orthorhombic LaAu6Zn6 in #71 by r²SCAN => per-atom electron population of the occupied La(5d) states 2.7, barycentre of the filled part of the La 5d band referenced to the Fermi energy -3.16 eV, per-atom electron population of the occupied La(4f) states 0.2, barycentre of the filled part of the La 4f band referenced to the Fermi energy -2.63 eV, per-atom electron population of the occupied Au(5d) states 9.7, barycentre of the filled part of the Au 5d band referenced to the Fermi energy -4.84 eV
Ca2Cu3AuAl4 in P-4m2 by r²SCAN => formation energy -0.4 eV per atom
monoclinic Ca4IrSn in #15 by r²SCAN => L* 74, colour parameter a* -1, CIELAB b* (+ yellow, − blue) 1, C* value in CIELAB color space 1
rhombohedral Ca3HgCl8 in #166 by r²SCAN+rVV10 => theoretical bandgap energy 2.8 eV
tetragonal MgMn5O8 in #119 by r²SCAN+U => bulk modulus B_0 143 GPa
La2NiIrGa in P4/nmm by r²SCAN => intraband plasma frequency 3.01 eV, v_F,rms 3.50 ×10⁵ m/s, λ × ρ_0 21.0 ×10⁻¹⁶ Ω m², plasma frequency along the direction where it is lowest 1.82 eV, largest principal plasma frequency 3.46 eV, ρ × λ (best axis) 16.5 ×10⁻¹⁶ Ω m²
cubic PoO2 (polonium dioxide) in #225, under biaxial strain of +1% in the (001) plane by HSE06 => cell volume per atom 13 Å³ per atom; vs observed: unstrained PoO2 (Fm-3m): volume = 15.33 Å³/atom (diffraction)
monoclinic La2YGa2 in #12 by r²SCAN => N(E_F) 0.65 per eV per atom
Tl2Cu(CO3)2 in P21/c by r²SCAN+U => theoretical bandgap energy 2.0 eV
cubic Mn2Sc2O7 in #227 by r²SCAN => rigidity modulus 132 GPa, Young's modulus (Y) 333 GPa
SrPtGa2Si in Fmm2 by HSE06 => theoretical bandgap energy 0.0 eV
cubic SnReF6 in #225 by r²SCAN => principal component of the electric field gradient at the tin site 0.00 ×10²¹ V/m², principal component of the electric field gradient at the fluorine site 13.4 ×10²¹ V/m², electric field gradient asymmetry η at the fluorine nucleus 0.00
tetragonal LaMgZr2 in #99 by r²SCAN => stiffness matrix element C11 100 GPa, stiffness matrix element C12 16.9 GPa, stiffness matrix element C13 42.7 GPa, stiffness matrix element C33 72.3 GPa, stiffness matrix element C44 38.4 GPa, stiffness matrix element C66 15.5 GPa
monoclinic In2Se3 (indium(III) selenide) in #9, n-type carriers by HSE06 + spin-orbit coupling => highest power factor normalised by the relaxation time at room temperature 1.5 ×10¹⁰ W/(m K² s), highest power factor normalised by the relaxation time at 600 K 4.2 ×10¹⁰ W/(m K² s), highest power factor normalised by the relaxation time at 900 K 7.5 ×10¹⁰ W/(m K² s)
trigonal K3YU2O9 in #164 by r²SCAN + spin-orbit coupling => spin-splitting energy ΔE (VB) 0.00 meV, valence-band spin-splitting strength α_v 0.00 eV Å, SOC-induced conduction-band spin splitting 0.00 meV, spin-splitting coefficient α for conduction electrons 0.00 eV Å
tetragonal Mo8Cr in #139, (100) surface plane, film thickness 9.3 Å by PBEsol => theoretical bandgap energy 0.0 eV
hexagonal ScZnIn in #189 by Meep, on r²SCAN => wire-grid extinction ratio (ER) at λ = 248 nm 26.0 dB, optical transmission through the wire-grid polarizer (WGP) at 248 nm 54 %
triclinic C13H10ClNO in #2 by r²SCAN+rVV10 shifted to the HSE06 gap => index of refraction at 589 nm for light polarized almost perpendicular to the ac-plane 1.62, RI at 589 nm (vibration direction 3° from a) 1.92, refractive index at 14° from [001] at a wavelength of 589 nm 2.18
NiPt2Au in P4mm by r²SCAN => theoretical E_gap with SO coupling 0.00 eV
monoclinic TaVO4 in #14 by r²SCAN+U => first-neighbor distance r(Ta–O) 1.97 Å, first-neighbor distance r(V–O) 2.01 Å
orthorhombic InPS4 in #20 by r²SCAN+rVV10 => E_hull 37 meV/atom, energy of cohesion 3.54 eV per atom, theoretical density 3.20 g cm⁻³; vs observed: InPS4 (tetragonal, I-4): density = 3.16 g/cm³
tetragonal ZrNiRu2B in #123 by r²SCAN (remark: metallic, and in good metals electrons carry most of the heat) => K/μ 1.96, speed of sound (longitudinal) 6.53 km s⁻¹, sound velocity v_T (shear mode) 3.60 km s⁻¹, average speed of sound 4.01 km s⁻¹, Θ_D 506 K, lower limit of lattice thermal conductivity 1.4 W/m·K
monoclinic Ag3HgRu4O12 in #12 by r²SCAN => formation energy -0.8 eV per atom
orthorhombic Sc5GaSb3 in #62 by r²SCAN => total m_s (with SOC) 0.66 μB per formula unit